First-principles data

monoclinic KCr3As3 (P21/m) was studied in r2SCAN, where its maximum atomic magnetic moment μ_max equals 3.04 μ_B, its saturation magnetic polarisation J_s equals 0.00 T, its abs((N_↑ − N_↓)/(N_↑ + N_↓)) at E_F equals 0.0 % and its ferromagnetic stabilization energy relative to the lowest competing magnetic order equals -109.8 meV per magnetic atom.
cubic Rh3InH (Pm-3m) was studied in r2SCAN, where its highest Γ-point phonon frequency without LO–TO splitting equals 542 cm⁻¹, its minimum optical vibrational frequency equals 133 cm⁻¹ and its H vibrational wavenumber (in phase with its own images) equals 531 cm⁻¹.
monoclinic CeFe8Ni4 (C2/m) was studied in r2SCAN, where its mean atomic volume equals 12.9 Å³ per atom.
Within r2SCAN, monoclinic In2S2Br (C2/m) is found to have an electron effective mass of 0.39 m_e.
Within r2SCAN, rhombohedral RbAg4Sb2 (R-3m) is found to have a compression modulus of 39 GPa.
orthorhombic Li2MnS2 (Ibam) was studied in r2SCAN, where its maximum atomic magnetic moment μ_max equals 3.96 μ_B, its saturation magnetic polarisation J_s equals 0.00 T and its ferromagnetic stabilization energy relative to the lowest competing magnetic order equals -224 meV per magnetic atom.
Within GW (G0W0@PBE), cubic TiPtSi (F-43m) is found to have a calculated smallest valence-to-conduction band gap at the same k-point of 2.382 eV.
Within r²SCAN+rVV10, BiI3 (P-31m) is found to have a mean atomic volume of 43.0 Å³ per atom. When BiI3 (R-3) is measured, the volume is 42.23 Å³/atom (diffraction).